First-principles data

Cd$_2$HgTe$_3$ in #36 / r2SCAN+rVV10 (remark: without LO-TO splitting) / ω$_{max}$(Γ): 154 1/cm
Ba$_4$Ir$_2$O$_9$ in #164 / DFT (r2SCAN) (remark: without LO-TO splitting) / ω$_{max}$(Γ): 755 1/cm
Br$_2$Li$_5$N in #71, at 12 GPa / r2SCAN+D4 (remark: without LO-TO splitting) / ω$_{max}$(Γ): 836 1/cm
CuO$_6$ScSi$_2$ in #155 / DFT (PBEsol) (remark: without LO-TO splitting) / ω$_{max}$(Γ): 835 1/cm
Pb2Sn2Se2TeS in Cm / DFT (r2SCAN) (remark: without LO-TO splitting) / ω$_{max}$(Γ): 179 1/cm
RbLi2BiCl6 in R-3 / SevenNet-l3i5 (machine-learned potential) (remark: without LO-TO splitting) / ω$_{max}$(Γ): 280 1/cm
tetragonal double perovskite O$_6$Sr$_2$WZn / DFT (r2SCAN) (remark: without LO-TO splitting) / ω$_{max}$(Γ): 846 1/cm [expt.: O6Sr2WZn (P21/c): highest zone-centre phonon 855 cm⁻¹ (powder, Raman)]
ordered Ta$_3$Mo$_{0.5}$W$_{1.5}$ in #38 / hybrid DFT (HSE06) (remark: without LO-TO splitting) / ω$_{max}$(Γ): 219 1/cm
CaZnGe in P63/mmc / hybrid DFT (HSE06) (remark: without LO-TO splitting) / ω$_{max}$(Γ): 235 1/cm
Ni$_2$V$_3$ in #139, -1% uniaxial strain along [001] / DFT (PBEsol) (remark: without LO-TO splitting) / ω$_{max}$(Γ): 323 1/cm
GeMoO$_2$ in #12, -3% biaxial strain in the (010) plane / DFT (PBEsol) (remark: without LO-TO splitting) / ω$_{max}$(Γ): 634 1/cm
HfP$_6$Sc$_3$Ti$_2$ in #12 / PET-OMAD-S (machine-learned potential) (remark: without LO-TO splitting) / ω$_{max}$(Γ): 379 1/cm
Br$_2$F$_4$GeRb$_2$ in #139, +0.75% biaxial strain in the (100) plane / DFT (PBEsol) (remark: without LO-TO splitting) / ω$_{max}$(Γ): 552 1/cm
Ba2IrO4 in I4/mmm, -0.5% uniaxial strain along [110] / MACE-MPA-0 (machine-learned potential) (remark: without LO-TO splitting) / ω$_{max}$(Γ): 486 1/cm
Bi$_2$NiPd$_8$Pt in #12, at 3 GPa / DFT (PBEsol) (remark: without LO-TO splitting) / ω$_{max}$(Γ): 211 1/cm
C$_3$Ga$_2$ScZr$_6$ in #12 / DFT (PBEsol) (remark: without LO-TO splitting) / ω$_{max}$(Γ): 598 1/cm